First-principles data

Q: What does r2SCAN give for ThCr2Si2-type KNi2Se2?
A: The quadrupole coupling size (Ni) is 11.1 MHz, the highest NQR line (Ni) is 5.57 MHz, the field gradient Vzz (Se) is -7.42 ×10²¹ V/m² and the field gradient's asymmetry (Se) is 0.00.

Task: estimate the r2SCAN+rVV10 result for Ag3Br4 (I41/amd, #141).
Answer: resistivity times mean free path along worst axis 405 ×10⁻¹⁶ Ω m²

Task: estimate the HSE06 result for Na2TeI6 (Fddd).
Answer: calculated band gap 2.4 eV

Task: estimate the r2SCAN result for ScIn2F6 (P-1, #2) (remark: has imaginary modes).
Answer: most imaginary phonon frequency -71 cm-1

Task: estimate the HISS result for the (110) Y3NbRu4 surface (P4/mmm, #123) (11.6 Å thick) (remark: doubtful: it includes the strain energy of another functional's geometry).
Answer: surface energy 1.9 J/m2

Q: What does r2SCAN+rVV10 give for Li2HgCdI6 (R3, #146)?
A: The nearest neighbours (Hg–I) is 2.75 Å, the nearest neighbours (Li–I) is 2.82 Å and the nearest neighbours (Cd–I) is 2.84 Å.

Task: estimate the r2SCAN with spin–orbit coupling result for Bi(BF4)3 (P63/m, #176).
Answer: r2SCAN gap with the coupling 5.14 eV

Task: estimate the HSE06 result for C13H13BrN2O3 (P-1).
Answer: calculated band gap 5.1 eV

Task: estimate the r2SCAN result for TiMnCoPt (Pmmm, #47) (remark: metallic, and in good metals electrons carry most of the heat).
Answer: bulk over shear modulus 2.30, longitudinal sound speed 4.92 km/s, transverse sound speed 2.58 km/s, mean sound speed 2.89 km/s, Debye temperature 358 K and minimum lattice thermal conductivity 0.97 W/(m K)

Task: estimate the r2SCAN result for In3Al3NP5 (P3m1) (+1.5% uniaxial strain along [1-100], other dimensions held).
Answer: energy relative to the unstrained cell 2.142 meV/atom and uniaxial stress, positive in tension 2.155 GPa

Task: estimate the r2SCAN result for sodium β-alumina (R3m, #160).
Answer: volume 11 Å³/atom
Measurements on NaAl11O17 (P63/mmc) find a volume of 10.53 Å³/atom (diffraction).

Q: What does r2SCAN+SOC give for K substituting for Ba (site 2 of 2) in Ba3ScZr2O9 (P-3m1) (1 in 6)?
A: The density of states within about 0.4 eV of the Fermi level is 0.675 states/eV per atom.

Task: estimate the r2SCAN result for NiSbAs (P2/m, #10).
Answer: resistivity times mean free path along worst axis 22.4 ×10⁻¹⁶ Ω m²

Q: What does r2SCAN give for Sr2CuGaO3S (P4/nmm, #129) (300 K)?
A: The median free path (heat carriers) is 6.2 nm, the median speed (heat carriers) is 2.6 km/s and the median lifetime (heat carriers) is 3.0 ps.

Task: estimate the r2SCAN+rVV10 result for La4SeS5 (Immm, #71).
Answer: band centre from the valence band top (filled shells, S 3p) -1.39 eV

Q: What does r2SCAN+rVV10 give for Rb4SnSiSe6 (P1, #1)?
A: The energy above hull is 5 meV/atom, the cohesive energy is 3.42 eV/atom, the density is 3.89 g/cm³ and the formation energy with spin-orbit coupling is -1.098 eV/atom.